First-principles data

RbAc₅Se₈ (I-4, no. 82) was studied in r2SCAN+rVV10, where its nearest neighbours (Ac–Se) equals 3.11 Å and its nearest neighbours (Rb–Se) equals 3.29 Å. Within DFT-PBEsol, CoCu4Al5 (C2/m) (remark: without LO-TO splitting) is found to have a highest zone-center phonon of 384 cm-1. Fe₃Cm(BO₃)₄ (R32, no. 155) was studied in r2SCAN+U, where its nearest neighbours (B–O) equals 1.37 Å, its nearest neighbours (Fe–O) equals 1.97 Å and its nearest neighbours (Cm–O) equals 2.40 Å. Within r2SCAN+rVV10, C₁₀H₈Cl₂Cu₂N₂ (P-1, no. 2) is found to have a mean Bader charge (N) of -1.31 e, a mean Bader charge (H) of 0.09 e, a mean Bader charge (Cu) of 0.58 e, a mean Bader charge (C) of 0.20 e and a mean Bader charge (Cl) of -0.61 e. Within r2SCAN+U, CuNi₉O₁₀ (P-1, no. 2) (at 300 K) is found to have a lattice thermal conductivity (a) of 13 W/(m K), a lattice thermal conductivity (b) of 13 W/(m K) and a lattice thermal conductivity (c) of 11 W/(m K). Y3Ni2RhIn3 (P-62m) was studied in DFT-r2SCAN, where its nearest neighbours (Rh–In) equals 2.74 Å, its nearest neighbours (Ni–In) equals 2.78 Å and its nearest neighbours (Y–Ni) equals 2.97 Å. Within HISS, Xe (Im-3m) (at 1 GPa) is found to have a calculated band gap of 7.90 eV. Experimentally, Xe (Fm-3m) at ambient pressure has a band gap of 9.28 eV (experimental value quoted from Haensel et al.). Within r2SCAN+rVV10, C₄H₄F₃LiO₆S (P2₁/c, no. 14) is found to have an electrons per atom (filled shells, H 1s) of 0.7, a band centre from the valence band top (filled shells, H 1s) of -4.19 eV, an electrons per atom (filled shells, C 2p) of 2.2, a band centre from the valence band top (filled shells, C 2p) of -5.18 eV, an electrons per atom (filled shells, O 2p) of 4.7 and a band centre from the valence band top (filled shells, O 2p) of -2.89 eV. Within DFT-r2SCAN, AuGaO₂ (R-3m, no. 166) (at 600 K) is found to have a lattice thermal conductivity of 9.6 W/(m K), an isotopically pure lattice thermal conductivity of 9.7 W/(m K), a lattice thermal conductivity in 100 nm grains of 6.8 W/(m K), a lattice thermal diffusivity of 3.0 mm²/s, an isochoric heat capacity of 3.23 MJ/(m³ K) and a heat capacity weighted anharmonic linewidth percent of frequency of 3.3. Within DFT-r2SCAN, NiCu2Zn6 (P-3m1) is found to have a permittivity at 633 nm (ε1) of -4.2 and a permittivity at 633 nm (ε2) of 17. Tl₃Mn₂CrS₆ (C2/m, no. 12) was studied in DFT-r2SCAN, where its field gradient Vzz (Mn) equals 0.82 ×10²¹ V/m², its field gradient's asymmetry (Mn) equals 0.18, its quadrupole coupling size (Mn) equals 6.52 MHz, its highest NQR line (Mn) equals 1.94 MHz, its field gradient Vzz (Cr) equals 0.60 ×10²¹ V/m² and its field gradient's asymmetry (Cr) equals 0.02. Cr₃Ir₅ (I4/mmm, no. 139) was studied in DFT-r2SCAN, where its magnetic moment equals 0.00 μB/atom. C₂HN₃PbS (Pbca, no. 61) was studied in r2SCAN+rVV10, where its bulk modulus equals 19 GPa. Ba₄CuSb₃O₁₂ (Im-3m, no. 229) was studied in DFT-r2SCAN, where its mean Bader charge (Ba) equals 1.60 e, its mean Bader charge (Cu) equals 0.99 e, its mean Bader charge (Sb) equals 2.91 e and its mean Bader charge (O) equals -1.34 e. Within DFT-PBEsol, the (1 0 0) facet of Mo₅Ge₃ (I4/mcm, no. 140) is found to have a surface energy of 1.94 J/m2. C9H13ClN2O2 (P-1) was studied in DFT-HSE06, where its calculated least direct gap equals 2.75 eV and its calculated band gap with spin-orbit coupling equals 2.64 eV. AgNi(SO₄)₂ (P-1, no. 2) (at 300 K) was studied in r2SCAN+U, where its cubic forces at classical thermal displacements percent of harmonic equals 14. Within MACE-MPA-0 (machine-learned potential), K₄CuCl₅ (R3m, no. 160) (remark: without LO-TO splitting) is found to have a highest zone-center phonon of 247 cm-1. Ag₂Cu₂O₃ (I4₁/amd, no. 141) was studied in DFT-r2SCAN, where its energy above hull equals 8 meV/atom, its cohesive energy equals 3.66 eV/atom and its density equals 7.03 g/cm³. Within DFT-HSE06, the (001) surface of SnO (Cmce) (ending in Sn over O, from the bulk band edges) is found to have a surface electron affinity of 3.29 eV. As measured, SnO (P4/nmm) has a surface electron affinity of 3.8 eV (printed film about 4 nm thick, UPS). Within DFT-r2SCAN, Ba₂PtAg₃ (Fmmm, no. 69) is found to have a mean interband ε2 from 800 to 2500 nm of 14. Hf2NiSn3 (R-3m) was studied in DFT-HSE06 (remark: without LO-TO splitting), where its highest zone-center phonon equals 257 cm-1. Sn_{Ga} in In₂Ga₂P₃As (Fmm2, no. 42) (1 in 8) was studied in DFT-r2SCAN (remark: doubtful), where its substitution energy equals 1.59 eV. Within DFT-r2SCAN, Cuᵢ⁰ in Ga₃PAsSb (P1, no. 1) (24-atom cell, from the pure elements) (remark: doubtful) is found to have a formation energy of 1.88 eV. Within DFT-r2SCAN, Zn3MnSe4 (P-43m) is found to have a quadrupole coupling size (Mn) of 0.132 MHz, a highest NQR line (Mn) of 0.040 MHz, a field gradient Vzz (Se) of -6.45 ×10²¹ V/m² and a field gradient's asymmetry (Se) of 0.01. Within DFT-HSE06, SrRhGeSi₂ (I4mm, no. 107) is found to have a lowest optical phonon at the zone centre (negative if imaginary) of 119.5 cm⁻¹. The (1 1 0) facet of Ba₃Sc₂Bi₄ (C2/m, no. 12) (13.8 Å film) was studied in vdW-DF3-opt2, where its surface ionization energy equals 3.66 eV. Within r2SCAN+rVV10, AlGa₅N₅As (P3m1, no. 156) (at 12 GPa) is found to have a change in volume of -6.409 %. The (1 0 0) facet of Pd₈Al₂₁ (I4₁/a, no. 88) (Al-terminated, with Al and Al beneath) was studied in DFT-r2SCAN, where its work function equals 4.16 eV. Within LAK, NbRh3In2 (P4/mmm) (remark: doubtful: it includes the strain energy of another functional's geometry) is found to have a formation energy of -0.43 eV/atom. Within DFT-r2SCAN, Sr₃Pd₃Si (C2/m, no. 12) is found to have a states at the Fermi level per eV per atom of its element (Sr 4d) of 0.35, a states at the Fermi level per eV per atom of its element (Pd 4d) of 0.15 and a states at the Fermi level per eV per atom of its element (Si 3p) of 0.57. Electron transport in potassium barium phosphate (Pnma, no. 62) was studied in HSE06 + SOC, where its Seebeck coefficient at 300 K (doping 1e+18 per cm³) equals -398 μV/K, its Seebeck coefficient at 300 K (doping 1e+19 per cm³) equals -208 μV/K and its Seebeck coefficient at 300 K (doping 1e+20 per cm³) equals -66 μV/K.